DFT results

| crystal | space group | system | functional | remark | theoretical band gap E_g [eV] | observed |
|---|---|---|---|---|---|---|
| rhombohedral CdZnTe2(11-20) | R3m, no. 160 | film 4.4 angstroms in thickness | PBE0@PBE | - | 3.6 | - |
| cubic KI | Fm-3m, no. 225 | - | DD-RSH-CAM with spin-orbit coupling | - | 6.4 | band gap 6.2 eV (rocksalt) |
| RhVO4 | C2/m | - | DFT-r2SCAN | - | 0.0 | - |
| trigonal PtAgSn2 | P-3m1, no. 164 | - | PBEsol+SOC | - | 0.0 | - |
| bcc Li | - | biaxially strained by -0.75% in the (111) plane | DFT-PBEsol | - | 0.0 | unstrained Li (bcc, Im-3m): band gap 0 eV (a metal, no gap) |
| hexagonal V4AlGeC2 | P-6m2, no. 187 | - | DFT-r2SCAN | - | 0.0 | - |
| hexagonal Mo2AsSb | P-6m2, no. 187 | - | DFT-PBEsol | - | 0.0 | - |
| rhombohedral Pb2DyTaO6 | R3, no. 146 | - | DFT-HSE06 | 4f levels left out | 4.1 | - |
| triclinic PtSi3P2 | P1, no. 1 | - | DFT-HSE06 | - | 1.0 | - |
| monoclinic BeP2O6 | P21/c, no. 14 | start: r²SCAN | GW (G₀W₀@r2SCAN) | - | 10.1 | - |
| monoclinic SnSi5C6 | C2, no. 5 | - | DFT-PBEsol | - | 1.3 | - |
| orthorhombic KBa2BiO | Cmcm, no. 63 | - | DFT-r2SCAN | - | 1.4 | - |
| monoclinic Pd2Ni2SiGe3 | Pm, no. 6 | biaxially strained by +1% in the (001) plane | DFT-PBEsol | - | 0.0 | - |
| tetragonal NaBiTi2O6 | P4mm, no. 99 | - | DFT-HSE06 | - | 3.8 | Bi0.5Na0.5TiO3 (rhombohedral perovskite, R3c): band gap 3.3 eV |
| tetragonal TiSn2O4 | P42/mbc, no. 135 | - | DFT-HSE06 | - | 1.9 | optical gap 1.5 eV (roughly, the onset of the photovoltage, at an unstated temperature, by surface photovoltage spectroscopy, on a powder) |
| monoclinic Cs2Pa(O2)F5 | C2/c, no. 15 | - | DFT-HSE06 | - | 4.0 | - |
| orthorhombic CaLa2ZrO6 | Ibca, no. 73 | - | DFT-HSE06 | - | 4.3 | - |
| monoclinic BiNbO4 | C2/c, no. 15 | - | DFT-HSE06 | - | 3.8 | BiNbO4 (phase not stated): band gap 3.5 eV |
| TaNbC | P3m1 | +1.5% biaxial strain in the (0001) plane, other dimensions held | DFT-PBE | - | 0.0 | - |
| cubic RbTlCl2 | Fm-3m, no. 225 | - | DD-r2SCANH with spin-orbit coupling | - | 5.7 | - |
| hexagonal BaPoO3 | P63mc, no. 186 | - | DFT-HSE06 | - | 5.0 | - |
| Cd(OH)2 | Cmc21 | - | DFT-HSE06 | - | 3.2 | Cd(OH)2 (P-3m1): band gap 4.45 eV (nanostructure, 40 nm, optical absorption) |
| Hg2As3Br | C2/c | - | DFT-HSE06 | - | 1.5 | - |
| Pb2SSe | R-3m | - | DFT (LDA) | doubtful: the gap is so narrow that the bands may be crossed or inverted | 0.1 | PbS0.5Se0.5 (alloy, Fm-3m): band gap 0.33 eV (300 K) |